compound; space group; system; expt.; functional; remark; result
SrTa2O6; P4/mmm; at 300 K; -; r²SCAN; -; "ω at 50% κ_ph accumulation 102 cm^-1; ω at 90% κ_ph accumulation 297 cm^-1"
Cd4SSe2Te; Pmm2; -; -; MACE-MPA-0 (machine-learned potential); -; min. optical phonon freq. at Γ (imag. as negative) 33.12 cm^-1
BaCaGdNbO6 (011) surface; #16; -; -; r²SCAN; -; surface energy σ 1.03 J m⁻²
reidite (ZrSiO4); I41/a; holes; -; r²SCAN with spin–orbit coupling; -; "thermoelectric power (TEP) at 900 K with doping of 1e+18 per cubic centimetre 850 μV K⁻¹; thermoelectric power (TEP) at 900 K with doping of 1e+19 per cubic centimetre 652 μV K⁻¹; thermoelectric power (TEP) at 900 K with doping of 1e+20 per cubic centimetre 454 μV K⁻¹; thermoelectric power (TEP) at 900 K with doping of 1e+21 per cubic centimetre 259 μV K⁻¹"
irarsite (IrAsS); #198; temperature: 300; -; HSE06; -; lattice thermal conductivity along the c axis at room temperature (BTE, HSE06) 46.33 W m-1 K-1
R-3m Bi(0001) on P63/mmc BaAgP(0001); -; -; -; r²SCAN+rVV10 with HSE06 band edges; this method failed a lab check: a barrier's change between two metals on one substrate; "Schottky barrier Φ_n 0.92 eV; Schottky barrier Φ_p -0.18 eV"
defect chalcopyrite ZnAl2Se4; -; In on the Zn site; -; r²SCAN with HSE06 band edges; -; "unpaired-electron count n_unp at a net charge of +1 0.00; unpaired-electron count n_unp at a net charge of 0 1; unpaired-electron count n_unp at a net charge of -1 0.00"
In2AlN3; #36; vacancy on the In sublattice; -; HSE06; further charges may be stable; "(+/0) charge transition level above the VBM 1.17 eV; (+/0) charge transition level below the CBM 0.89 eV; (0/-) charge transition level above the VBM 1.49 eV; (0/-) charge transition level below the CBM 0.57 eV"
LiCdInO3; #11; -; -; r²SCAN; -; "EFG V_zz (In) 3.39 ×10²¹ V/m²; EFG asymmetry (In) 0.91; magnitude of C_Q(In) 63.2 MHz; highest pure quadrupole resonance frequency of indium 9.80 MHz"
ordered K1.5Rb0.5AgSb; #6; -; -; PBEsol; -; formation energy -0.37 eV/atom
Ba2YGeS5; #36; valence-band holes; -; r²SCAN with spin–orbit coupling; The undoped crystal's own electrons and holes change the coefficient by 10 μV/K or more up to 10²¹ per cm³ at 300 K, up to 10²¹ at 600 K and up to 10²¹ at 900 K, and the second set's often at heavier doping and lower temperature too. Those values, of which some even have their sign reversed, hang on the overlap, and on giving electrons and holes the same relaxation time. r2SCAN can close a real gap. HSE06 gives these bands no gap; "thermoelectric power (TEP) at room temperature with doping of 1e+18 per cubic centimetre 2 μV K⁻¹; thermoelectric power (TEP) at room temperature with doping of 1e+19 per cubic centimetre 2 μV K⁻¹; thermoelectric power (TEP) at room temperature with doping of 1e+20 per cubic centimetre -1 μV K⁻¹; thermoelectric power (TEP) at room temperature with doping of 1e+21 per cubic centimetre -3 μV K⁻¹"
YNi9Cu2; #127; -; -; r²SCAN; -; "nearest-neighbour Ni–Ni distance 2.23 Å; nearest-neighbour Cu–Cu distance 2.56 Å; Y–Ni nearest-neighbor distance 2.92 Å"
Hf3NbRu2; #123; -; -; r²SCAN; -; "imaginary part of the interband dielectric function at 3 eV 16; imaginary part of the interband dielectric function at 5 eV 13"
Sc2AlGe2; C2/m; -; -; r²SCAN; -; "spectral reflectance R(λ) at 450 nm 51 %; spectral reflectance R(λ) at 550 nm 52 %; spectral reflectance R(λ) at 633 nm 53 %; spectral reflectance R(λ) at 650 nm 54 %"
Sr2La2MgMnO8; C2/m; -; -; r²SCAN+U; -; compression modulus 141 GPa
Si0.8B0.2O1.9/GaN interface; -; -; -; dielectric-dependent PBE0; a learned potential made the glass; calculated E_g (insulator) 10.119 eV
BiSbSTe2; #12; -; -; r²SCAN+rVV10; -; formation energy -0.24 eV/atom
Fe4O5; Cmcm; -; bulk modulus = 190 GPa (single-crystal and powder X-ray diffraction in neon); r²SCAN+U; -; "relative change in magnetic moment per unit volumetric strain, (dM/M)/(dV/V) 0.07; B 187 GPa"
ordered In0.5Ga0.5S; #156; -; -; HSE06+D3(BJ); -; calculated energy band gap 1.94 eV
rock-salt EuSe; Fm-3m; -; -; r²SCAN+rVV10; -; "reflectance dip wavelength 630 nm; reflectance at the dip minimum 15 %"
Ac2MgN2I2; I4/mmm; -; -; r²SCAN+rVV10 shifted to the HSE06 gap; -; "ordinary refractive index at 589 nm 2.43; refractive index n_c at 589 nm 2.53"
largely disordered Tl3Cr/HfO2 interface, with 2 interfacial O atoms per nm²; -; -; -; r²SCAN; "a learned potential made the glass; this method failed its lab check"; effective gate work function φ_m,eff 4.467 eV
Zr5Si3Bi; #193; -; -; r²SCAN; -; calculated energy band gap 0.00 eV
Li2GeMoN4; #82; -; -; r²SCAN with spin–orbit coupling; -; "SOC-induced valence-band spin splitting 37 meV; conduction-electron spin splitting 0.00 meV"
Ba3MnSb2O6; P-3m1; -; -; r²SCAN+U; metallic, and in good metals electrons carry most of the heat; "Pugh's ratio B/G 1.63; v_l 4.69 km/s; transverse acoustic velocity 2.72 km/s; average acoustic velocity 3.02 km/s; Debye temperature 346 K; κ_L,min 0.83 W m-1 K-1"
cubic double perovskite Sr2MgTeO6; Fm-3m; -; -; r²SCAN shifted to the HSE06 gap; -; "direct-transition absorption onset at α = 10 × 10⁴ cm⁻¹ 6.13 eV; direct absorption coefficient at 589 nm 0.00 per μm; ideal solar conversion efficiency of a 0.5 micron thick PV cell without phonon-assisted absorption 0.0 %"
Fm-3m ThGe(100) on F-43m ZnTe(100); -; -; -; r²SCAN+rVV10; this method failed a lab check: work of separation; work of separation 1.19 J m⁻²
Ba4LaSbSe4; #87; neutral vacancy on the Se sublattice; -; r²SCAN+rVV10; -; vacancy-induced change in total magnetic moment 1.01 μ_B
C4H12Cl4FeN; #28; -; -; r²SCAN+rVV10; -; net magnetic moment μ 0.00 μB/atom
Rb2PaPo3; C2/m; -; -; r²SCAN+rVV10 shifted to the HSE06 gap; -; "refractive index at 589 nm normal to the ab plane 2.37; refractive index n along [010] at λ = 589 nm 2.52; RI at 589 nm (along a) 2.53"
Pt4GaSi3; Pm; -; -; r²SCAN; -; formation energy -0.74 eV/atom
interface of BiScO3 with KNbO3, strained to GdScO3 (001); -; -; -; a dielectric-dependent hybrid with spin–orbit coupling; -; "valence band step from KNbO3 to BiScO3 0.714 eV; calculated bandgap of BiScO3 3.573 eV; calculated bandgap of KNbO3 2.932 eV"